B1 KF (under 5 GPa) was studied in PET-OMAD-S (machine-learned potential), where its average linear CTE at room temperature equals 18.57 ppm/K, its overall Grueneisen parameter (T = 300 K) equals 1.363, its constant-pressure heat capacity at room temperature equals 47.28 J/(mol K) and its entropy at 298.15 K equals 59.98 J/(mol K). Measurements on KF (Fm-3m) at ambient pressure find a Grüneisen parameter of 1.52 (295 K, quoted experimental value), a heat capacity of 49.04 J/(mol K) (298 K) and a standard entropy of 66.6 J/(mol K) (298.15 K, evaluated compilation). Measurements on KF (cubic, Fm-3m) at ambient pressure find a linear thermal expansion coefficient of 31.4 10⁻⁶/K. NaI [Fm-3m] was studied in PET-OMAD-S (machine-learned potential), where its average linear CTE at room temperature equals 44.04 ppm/K, its overall Grueneisen parameter (T = 300 K) equals 1.677, its constant-pressure heat capacity at room temperature equals 52.26 J/(mol K) and its entropy at 298.15 K equals 99.12 J/(mol K). In the lab, it shows a linear thermal expansion coefficient of 48 10⁻⁶/K (NaCl type), a Grüneisen parameter of 1.74, a heat capacity of 52.1 J/(mol K) (298 K) and a standard entropy of 98.5 J/(mol K) (298 K). Within PET-OMAD-S (machine-learned potential), thortveitite-type In₂Si₂O₇ is found to have an average linear CTE at room temperature of 2.534 ppm/K, an overall Grueneisen parameter (T = 300 K) of 0.497, a constant-pressure heat capacity at room temperature of 190.3 J/(mol K) and an entropy at 298.15 K of 190.7 J/(mol K). Within DFT-PBEsol, ordered CdTe₀.₂₅S₀.₇₅ [No. 215] is found to have an average linear CTE at room temperature of 4.337 ppm/K, an overall Grueneisen parameter (T = 300 K) of 0.497, a constant-pressure heat capacity at room temperature of 47.14 J/(mol K) and an entropy at 298.15 K of 78.70 J/(mol K). MgZnO2 [P4/mmm] was studied in DFT-PBEsol, where its average linear CTE at room temperature equals 12.05 ppm/K, its overall Grueneisen parameter (T = 300 K) equals 1.797, its constant-pressure heat capacity at room temperature equals 82.28 J/(mol K) and its entropy at 298.15 K equals 75.08 J/(mol K). Within DFT (LDA), B1 CaTe is found to have an average linear CTE at room temperature of 14.48 ppm/K, an overall Grueneisen parameter (T = 300 K) of 1.453, a constant-pressure heat capacity at room temperature of 48.98 J/(mol K) and an entropy at 298.15 K of 78.80 J/(mol K). When it is measured, the standard entropy is 77 J/(mol K) (cubic). cubic SnMg₂ was studied in PET-OMAD-S (machine-learned potential), where its average linear CTE at room temperature equals 17.34 ppm/K, its overall Grueneisen parameter (T = 300 K) equals 1.438, its constant-pressure heat capacity at room temperature equals 72.57 J/(mol K) and its entropy at 298.15 K equals 108.21 J/(mol K). Measurements on it find a linear thermal expansion coefficient of 15 10⁻⁶/K (293 K), a Grüneisen parameter of 1.27 (high-temperature value, thermal expansion), a heat capacity of 72.5 J/(mol K) (300 K) and a standard entropy of 24.25 cal/(mol K) (298 K). Within DFT-PBEsol, zircon-type VLuO₄ is found to have an average linear CTE at room temperature of 3.851 ppm/K, an overall Grueneisen parameter (T = 300 K) of 0.692, a constant-pressure heat capacity at room temperature of 112.20 J/(mol K) and an entropy at 298.15 K of 122.34 J/(mol K). Experiment gives it a linear thermal expansion coefficient of 6.34 10⁻⁶/K (zircon, 298 to 1273 K, average over axes, high-temperature XRD). ordered Hf₀.₂₅Zr₀.₇₅N [No. 221] was studied in DFT-PBEsol, where its average linear CTE at room temperature equals 6.089 ppm/K, its overall Grueneisen parameter (T = 300 K) equals 1.789, its constant-pressure heat capacity at room temperature equals 40.02 J/(mol K) and its entropy at 298.15 K equals 39.28 J/(mol K). cubic CdS [No. 216] was studied in DFT (LDA), where its average linear CTE at room temperature equals 3.142 ppm/K, its overall Grueneisen parameter (T = 300 K) equals 0.404, its constant-pressure heat capacity at room temperature equals 46.06 J/(mol K) and its entropy at 298.15 K equals 71.06 J/(mol K). As measured, CdS (P63mc) has a linear thermal expansion coefficient of 4.2 10⁻⁶/K (300 to 343 K), a Grüneisen parameter of 0.61 (298 K), a heat capacity of 47.6 J/(mol K) (300 K) and a standard entropy of 72.18 J/(mol K) (298.15 K, evaluated compilation). Within DFT (LDA), antifluorite Li₂Te [No. 225] is found to have an average linear CTE at room temperature of 22.41 ppm/K, an overall Grueneisen parameter (T = 300 K) of 1.163, a constant-pressure heat capacity at room temperature of 68.25 J/(mol K) and an entropy at 298.15 K of 87.00 J/(mol K). GaP (gallium phosphide) was studied in DFT-PBEsol, where its average linear CTE at room temperature equals 4.889 ppm/K, its overall Grueneisen parameter (T = 300 K) equals 0.693, its constant-pressure heat capacity at room temperature equals 43.74 J/(mol K) and its entropy at 298.15 K equals 52.56 J/(mol K). Experimentally, GaP (F-43m) has a linear thermal expansion coefficient of 5.3 10⁻⁶/K (zincblende, 300 K), a Grüneisen parameter of 0.76 (high-temperature value, thermal expansion), a heat capacity of 43.8 J/(mol K) (cubic) and a standard entropy of 12.5 cal/(mol K) (298 K). Within PET-OMAD-S (machine-learned potential), rock-salt RbF [No. 225] (under 3 GPa) is found to have an average linear CTE at room temperature of 22.01 ppm/K, an overall Grueneisen parameter (T = 300 K) of 1.463, a constant-pressure heat capacity at room temperature of 48.86 J/(mol K) and an entropy at 298.15 K of 74.86 J/(mol K). As measured, RbF (B1, Fm-3m) at ambient pressure has a heat capacity of 50.5 J/(mol K) (298.15 K). As measured, RbF (Fm-3m) at ambient pressure has a Grüneisen parameter of 1.43 and a standard entropy of 77.7 J/(mol K) (298 K). As measured, RbF (rock-salt, Fm-3m) at ambient pressure has a linear thermal expansion coefficient of 27 10⁻⁶/K. Within DFT-PBEsol, rock-salt CaO [Fm-3m] is found to have an average linear CTE at room temperature of 11.90 ppm/K, an overall Grueneisen parameter (T = 300 K) of 1.601, a constant-pressure heat capacity at room temperature of 42.90 J/(mol K) and an entropy at 298.15 K of 40.28 J/(mol K). As measured, it has a linear thermal expansion coefficient of 13.6 10⁻⁶/K (293 to 1473 K), a Grüneisen parameter of 1.27, a heat capacity of 42.82 J/(mol K) (298 K) and a standard entropy of 9.5 cal/(mol K) (cubic). BaCd [Pm-3m] was studied in PET-OMAD-S (machine-learned potential), where its average linear CTE at room temperature equals 21.18 ppm/K, its overall Grueneisen parameter (T = 300 K) equals 1.284, its constant-pressure heat capacity at room temperature equals 50.68 J/(mol K) and its entropy at 298.15 K equals 112.44 J/(mol K). Within DFT-PBEsol, rock-salt LiBr is found to have an average linear CTE at room temperature of 43.93 ppm/K, an overall Grueneisen parameter (T = 300 K) of 1.930, a constant-pressure heat capacity at room temperature of 50.72 J/(mol K) and an entropy at 298.15 K of 72.24 J/(mol K). When it is measured, the linear thermal expansion coefficient is 49.8 10⁻⁶/K (300 K), the Grüneisen parameter is 1.94 (NaCl structure, from thermal data), the heat capacity is 49 J/(mol K) (rock salt, 295 K) and the standard entropy is 74.3 J/(mol K) (298 K). CsCl-type PdCa [Pm-3m] was studied in DFT-PBEsol, where its average linear CTE at room temperature equals 18.35 ppm/K, its overall Grueneisen parameter (T = 300 K) equals 1.795, its constant-pressure heat capacity at room temperature equals 50.08 J/(mol K) and its entropy at 298.15 K equals 84.04 J/(mol K). Within DFT-PBEsol, B2 RuZr is found to have an average linear CTE at room temperature of 6.309 ppm/K, an overall Grueneisen parameter (T = 300 K) of 1.614, a constant-pressure heat capacity at room temperature of 47.90 J/(mol K) and an entropy at 298.15 K of 63.04 J/(mol K). Within PET-OMAD-S (machine-learned potential), Al₆P₅N [No. 157] is found to have an average linear CTE at room temperature of 3.541 ppm/K, an overall Grueneisen parameter (T = 300 K) of 0.550, a constant-pressure heat capacity at room temperature of 241.6 J/(mol K) and an entropy at 298.15 K of 243.5 J/(mol K). Within PET-OMAD-S (machine-learned potential), rock-salt LaP [No. 225] is found to have an average linear CTE at room temperature of 16.40 ppm/K, an overall Grueneisen parameter (T = 300 K) of 2.287, a constant-pressure heat capacity at room temperature of 49.52 J/(mol K) and an entropy at 298.15 K of 77.10 J/(mol K). Experimentally, it has a heat capacity of 44.36 J/(mol K) (single crystal, 300 K, relaxation calorimetry). Within PET-OMAD-S (machine-learned potential), HfTaC2 [P4/mmm] is found to have an average linear CTE at room temperature of 5.915 ppm/K, an overall Grueneisen parameter (T = 300 K) of 1.774, a constant-pressure heat capacity at room temperature of 74.96 J/(mol K) and an entropy at 298.15 K of 81.20 J/(mol K). In the lab, HfTaC2 (alloy, Fm-3m) shows a linear thermal expansion coefficient of 7.41 10⁻⁶/K (95.7% dense, 298 to 2273 K). GaAs (gallium arsenide) was studied in PET-OMAD-S (machine-learned potential), where its average linear CTE at room temperature equals 6.289 ppm/K, its overall Grueneisen parameter (T = 300 K) equals 0.703, its constant-pressure heat capacity at room temperature equals 46.86 J/(mol K) and its entropy at 298.15 K equals 67.66 J/(mol K). Experiment gives it a linear thermal expansion coefficient of 5.9 10⁻⁶/K (cubic), a Grüneisen parameter of 0.72 (298 K), a heat capacity of 50.6 J/(mol K) (zincblende, 300 K) and a standard entropy of 64.26 J/(mol K) (298 K). Within PET-OMAD-S (machine-learned potential), ordered Na₁.₇₅Li₀.₂₅S [No. 215] is found to have an average linear CTE at room temperature of 27.51 ppm/K, an overall Grueneisen parameter (T = 300 K) of 1.421, a constant-pressure heat capacity at room temperature of 72.57 J/(mol K) and an entropy at 298.15 K of 93.96 J/(mol K). Within DFT-PBEsol, intermetallic BaZn [No. 166] is found to have an average linear CTE at room temperature of 19.94 ppm/K, an overall Grueneisen parameter (T = 300 K) of 1.114, a constant-pressure heat capacity at room temperature of 51.46 J/(mol K) and an entropy at 298.15 K of 107.16 J/(mol K).